Calculations on Al2SeF4 (No. 63) with r²SCAN+rVV10 yield a ΔH_f of -3.12 eV per atom.

Calculations on Zn3Al3Si2TaO14 (P321) with MACE-MPA-0 (machine-learned potential) yield a volume per atom of 11.1 Å³/atom.

With HSE06, we obtain for argutite (GeO2) (shear strain of +5.4% between the [001] and [100] directions) (remark: without LO-TO splitting) a maximum zone-center phonon frequency (no LO-TO splitting) of 869 cm^-1. As measured, unstrained GeO2 (rutile, P42/mnm) has a highest zone-centre phonon of 870 cm⁻¹ (B2g Raman).

Calculations on the sulfur-hydrogen pair (S_O–H_i) in quartz (SiO2) (No. 154) with HSE06 (remark: the host may rearrange around S_O–H_i(+2); S_O(+2) may not be converged; the host may rearrange around S_O(+2)) yield a binding energy of the complex (p-type limit, E_F = E_v, energy cost of separating the pair) of -1.07 eV.

Calculations on T′-phase CuNd2O4 with vdW-DF-cx yield a unit-cell edge length a of 3.937 angstrom and a unit cell dimension c of 12.173 angstrom. Experimentally, CuNd2O4 (I4/mmm) has a = 3.9, c = 12.2 Å (T' (214-T'), approximate, rounded value).

Calculations on Au2DySi2 (No. 139) with r2SCAN yield a relative increase in electrical resistivity with temperature at 300 K of 0.36 % per K, an electrical resistivity at 77 K of 3.5 μΩ·cm, a ρ_wire (8 nm, 300 K, best of three axes) of 35 μΩ·cm, a current-weighted MFP at 300 K of 9.8 nm, a τ_Drude (300 K) of 10 fs and an electronic part of the thermal conductivity at 300 K derived from the electrical resistivity via the W–F law of 40 W/m·K.

With r²SCAN + spin-orbit coupling, we obtain for NbKS4 (No. 15) an energy separation of the spin-split valence bands of 0.00 meV, a spin-splitting coefficient α_VB of 0.00 eV Å, a conduction-band spin splitting of 0.00 meV and a CB spin-splitting coefficient α of 0.00 eV Å.

With HSE06, we obtain for NbTl2FrSe3S (No. 8) (remark: doubtful: it includes the strain energy of another functional's geometry) an alloy formation enthalpy from the I-42m parent compounds FrTl2NbS4 and FrTl2NbSe4 of -3.421 meV per atom.

With r2SCAN, we obtain for Cu2HgSiSe3S (Cm) a maximum TSM electromechanical coupling k² of 4.6 %, a maximum effective transverse piezoelectric coefficient e_31,f of 0.60 C/m² and an energy-harvesting figure of merit FOM_max of 2.6 GPa.

With HSE06, we obtain for BaZn2Bi2 (Pnma) a calculated fundamental gap including spin–orbit effects of 0.00 eV.

Calculations on V2O5 (P1) with r²SCAN+rVV10 yield a conduction-band mass along the layers of 1.4 m_e, a m_e* (DOS) of 4.5 m_e, a 300 K effective density of conduction-band states N_C of 2.4e+20 cm^-3, a ΔE to next CB of 0.35 eV, a hole mass of 4.5 m_e and a hole effective mass parallel to the layers of 3.7 m_e.

With HSE06, we obtain for AlGaCu2Se2S2 (No. 5) a calculated lowest direct bandgap of 2.18 eV.

Calculations on Eu2Pt2In (C2/c) with r2SCAN yield an elastic stiffness C11 of 115 GPa, an elastic stiffness C12 of 52.7 GPa, an elastic stiffness C13 of 63.9 GPa, an elastic stiffness C22 of 111 GPa, an elastic stiffness C23 of 57.4 GPa and an elastic stiffness C33 of 121 GPa.

Calculations on electrons in CaHAsO4·2H2O (Cc) with HSE06 + spin-orbit coupling yield a thermoelectric power at 900 K and a carrier density of 1e+18 cm⁻³ of -552 μV K⁻¹, a thermoelectric power at 900 K and a carrier density of 1e+19 cm⁻³ of -355 μV K⁻¹ and a thermoelectric power at 900 K and a carrier density of 1e+20 cm⁻³ of -170 μV K⁻¹.

With HSE06 + spin-orbit coupling, we obtain for AlAs0.375P0.1875Sb0.4375/AlAs0.5P0.5 on AlAs(001) a ΔE_v (AlAs0.375P0.1875Sb0.4375 relative to AlAs0.5P0.5) of 0.878 eV, a calculated band gap of AlAs0.375P0.1875Sb0.4375 of 1.188 eV and a calculated band gap of AlAs0.5P0.5 of 1.898 eV.

With r²SCAN+rVV10, we obtain for Cs2LaBiS4 (P2/m) an average atomic basin volume of cesium from Bader analysis of 36.8 Å³, an average atomic basin volume of lanthanum from Bader analysis of 21.4 Å³, an average atomic basin volume of bismuth from Bader analysis of 22.9 Å³ and an average atomic basin volume of sulfur from Bader analysis of 32.9 Å³.

Calculations on ZrSe3 (P21/m) with r²SCAN+D3(BJ) yield a volume per atom of 23.9 Å³/atom. Experimentally, it has a volume of 23.74 Å³/atom (diffraction).

With r2SCAN, we obtain for Al3PtHf2 (No. 166) an average net Bader charge per Hf atom of 1.19 e, an average net Bader charge per Pt atom of -3.75 e and an average net Bader charge per Al atom of 0.46 e.

Calculations on WSc2CeO8 (No. 65) with r2SCAN yield an energy offset between the first and second valence bands of 0.12 eV.

With r²SCAN+rVV10, we obtain for BiNa3 (No. 165) a calculated VBM–CBM gap of 0.26 eV. When BiNa3 (6-layer polytype, P63/mmc) is measured, the band gap is 0.07 eV (film, 3 layers, 4.5 K, scanning tunnelling spectroscopy).

With LDA, we obtain for AlZnBS4 (No. 82) a volume per atom of 17.8 Å³/atom.

Calculations on U2As (No. 11) with r2SCAN yield a volume per atom of 21.9 Å³/atom.

Calculations on Al vacancy in YAl7N8 (Cm) (site 4b at 0.35 0.25 0.18) with r²SCAN with HSE06 band edges (remark: further charges may be stable) yield a no-phonon line energy for hole trapping by the defect in charge state -2 of 2.29 eV, a Franck–Condon shift for hole capture at charge -2 of 1.30 eV, an average phonon energy ⟨ħω⟩ for hole trapping at a defect of charge -2 of 19 meV, a lower limit on the Huang–Rhys factor for hole capture by a center of charge -2 of 68.0, a classical activation barrier to radiationless hole capture at a centre of charge -2 of 0.19 eV and a luminescence peak if a centre of charge -2 captures a hole radiatively of 0.99 eV.

Calculations on an aluminum atom occupying a silicon lattice site in moskvinite YNa2KSi6O15 (16j site at (0.17, 0.15, 0.47), most favorable growth conditions for the defect) with r²SCAN with HSE06 band edges yield a formation energy with the Fermi level at midgap of 0.56 eV.